Calculated properties

We ran r²SCAN with HSE06 band edges on a substitutional Mg impurity at the Al site in ScAlO<sub>3</sub> perovskite (remark: further charges may be stable) and found that its no-phonon line energy for electron trapping by the defect in charge state 0 is 5.73 eV, its reorganization energy for electron capture by the q = 0 defect is 1.34 eV, its average phonon energy ⟨ħω⟩ for electron trapping at a defect of charge 0 is 62 meV, its S (Huang–Rhys, lower bound) for e⁻ capture at q = 0 is 21.7, its configuration-coordinate crossing-point barrier for electron capture by the 0 charge state is 3.57 eV and its PL band maximum ħω_max for radiative capture of a CBM electron in charge state 0 is 4.38 eV.
When α-MnSO<sub>4</sub> ((001) biaxial strain, ε = -2.4%) is calculated with PBEsol, the maximum site-projected spin moment is 4.075 μ_B, the strain energy per atom is 5.806 meV/atom and the average in-plane stress (σ<sub>xx</sub> + σ<sub>yy</sub>)/2 (tensile > 0) is -3.241 GPa. As measured, unstrained MnSO4 (orthorhombic, Cmcm) has an ordered moment of 4.8 μB (for Mn, 4.2 K).
When Np3Se4 [I-43d] is calculated with r2SCAN, the density of electronic states at ε<sub>F</sub> is 0.45 per eV per atom.
We ran r²SCAN shifted to the HSE06 gap on YAu3F12 [R-3c] and found that its direct optical absorption onset E<sub>onset</sub> at 1 μm⁻¹ is 4.53 eV, its calculated excess of the optical onset over the energy gap is 0.22 eV, its direct optical absorption onset E<sub>onset</sub> at 10 μm⁻¹ is 5.89 eV, its linear absorption coefficient (direct transitions, 589 nm) is 0.00 per μm and its ideal PCE at 0.5 μm absorber thickness (direct transitions only) is 0.0 %.
We ran PBEsol on Ca2AuCu [P4/mmm] and found that its single-crystal elastic constant C13 is 39.73 GPa, its single-crystal elastic constant C33 is 74.33 GPa, its single-crystal elastic constant C44 is 27.39 GPa, its direction-averaged Drude plasma frequency is 6.352 eV, its ħω_p,ab is 6.422 eV and its ω<sub>p</sub> ∥ c is 6.209 eV.
We ran r²SCAN+rVV10 on Ba<sub>4</sub>Zr<sub>3</sub>Ti(BO<sub>3</sub>)<sub>8</sub> [R-3c] and found that its shear modulus G is 36 GPa and its E is 96 GPa.
When Tl-1212 TlSr<sub>2</sub>YCu<sub>2</sub>O<sub>7</sub> is calculated with r2SCAN, the C<sub>11</sub> is 249 GPa, the C<sub>12</sub> is 107 GPa, the C<sub>13</sub> is 65.4 GPa, the C<sub>33</sub> is 216 GPa, the C<sub>44</sub> is 51.5 GPa and the C<sub>66</sub> is 83.6 GPa.
When Cu<sub>2</sub>PdZn<sub>4</sub> [I4/mmm] is calculated with PET-OMAD-S (machine-learned potential), the formation energy from the elements is -0.17 eV atom⁻¹.
We ran HSE06 on K<sub>2</sub>CuCoF<sub>6</sub> [P4/mmm] and found that its highest Co on-site moment magnitude within atom-centered spheres is 2.65 μ_B and its highest Cu on-site moment magnitude within atom-centered spheres is 0.84 μ_B.
We ran r²SCAN+rVV10 on C17H8AgF3N2O3S [P-1] and found that its N 2p electron count per atom (filled states) is 3.6, its centre of gravity of the occupied N 2p states with respect to the top of the valence band is -4.55 eV, its H 1s electron count per atom (filled states) is 0.7, its centre of gravity of the occupied H 1s states with respect to the top of the valence band is -5.94 eV, its S 3p electron count per atom (filled states) is 1.4 and its centre of gravity of the occupied S 3p states with respect to the top of the valence band is -6.69 eV.
We ran r²SCAN+rVV10 on NaOH·4H<sub>2</sub>O [P2<sub>1</sub>2<sub>1</sub>2<sub>1</sub>] and found that its O 2p electron count per atom (filled states) is 5.1, its centre of gravity of the occupied O 2p states with respect to the top of the valence band is -2.70 eV, its H 1s electron count per atom (filled states) is 0.4 and its centre of gravity of the occupied H 1s states with respect to the top of the valence band is -5.98 eV.
We ran r²SCAN+rVV10 on La<sub>4</sub>BiTe<sub>2</sub>S [P2/m] and found that its mean Bader charge on lanthanum atoms is 1.52 e, its mean Bader charge on bismuth atoms is -1.63 e, its mean Bader charge on tellurium atoms is -1.41 e and its mean Bader charge on sulfur atoms is -1.62 e.
When B<sub>5</sub>Bi<sub>2</sub>As<sub>2</sub>Sb [R3m] is calculated with PBEsol, the bulk modulus K is 104 GPa.
When phe-BeP<sub>2</sub>N<sub>4</sub> is calculated with DD-RSH-CAM, the calculated DD-RSH-CAM direct–fundamental gap difference E<sub>g</sub>,dir − E<sub>g</sub> is 0.30 eV.
When K<sub>2</sub>SrHgF<sub>8</sub> [P2/m] is calculated with r2SCAN, the abs(m<sub>spin</sub>) on Hg (SOC) is 0.51 μ_B and the net spin magnetisation including spin-orbit coupling is 1.95 μB per formula unit.
We ran HSE06+BSE on BaB<sub>2</sub>HfO<sub>6</sub> [R-3] (uniaxial strain ∥ [11-20]: +2%) and found that its E<sub>B</sub> of the lowest-lying direct exciton is 0.974 eV and its refractive index n at 589 nm with electron-hole interaction is 1.884.
When MgMn<sub>2</sub>(PO<sub>4</sub>)<sub>2</sub> [P-1] is calculated with r²SCAN+U, the ρ<sub>calc</sub> is 3.43 g/cm³ and the ΔE vs. competing phases is 33 meV/atom.
We ran r2SCAN on VNi<sub>14</sub>Zn [P4/mmm] and found that its mean Bader charge on vanadium atoms is 1.13 e, its mean Bader charge on nickel atoms is -0.11 e and its mean Bader charge on zinc atoms is 0.36 e.
We ran r2SCAN on the (1 3 1) surface plane of TiNb<sub>2</sub>C<sub>2</sub> [C2/c] and found that its surface energy σ is 2.14 J/m2.
We ran r²SCAN shifted to the HSE06 gap with spin–orbit coupling on C10H10Br4Cl2N2O2U [P-1] and found that its zero-frequency electronic refractive index is 1.78, its high-frequency dielectric constant ε<sub>∞</sub> is 3.17, its index of refraction at 589 nm is 1.83, its long-wavelength birefringence is 0.256, its birefringence at 589 nm is 0.282 and its Abbe's number is 22.
We ran Boltzmann equation in r²SCAN on pyrite-type SnO2 [Pa-3] and found that its proportion of κ<sub>L</sub> due to wave-like phonon tunnelling at 300 K (Boltzmann equation, r2SCAN) is 1.64 %, its ratio of κ<sub>L</sub> in the most conductive direction to that in the least conductive at 300 K (Boltzmann transport, r²SCAN) is 1.00, its lowest directional κ<sub>L</sub> at 300 K (r2SCAN, phonon BTE) is 19.92 W/m-K, its r2SCAN BTE mode-averaged phonon linewidth normalized by frequency at 300 K is 1.02 % and its mean phonon thermal conductivity at 300 K calculated with the r2SCAN functional is 19.9 W/m-K. In the lab, SnO2 (P42/mnm) shows a thermal conductivity of 0.29 W/(cm K).
We ran HSE06 on amorphous Si86Sr14 oxide (remark: a learned potential made the glass) and found that its calculated electronic band gap taking tail states into account is 5.485 eV.
We ran PBE+D3 on MgTa2O6 [P42/mnm] and found that its static dielectric constant ε<sub>0</sub> is 33.1. Measurements on it find a static permittivity of 30.5 (powder, microwave dielectric measurement).
When AlTa6C3S6 [C2/m] is calculated with r2SCAN, the absorptive part of the interband relative permittivity at 3 eV is 13 and the absorptive part of the interband relative permittivity at 5 eV is 10.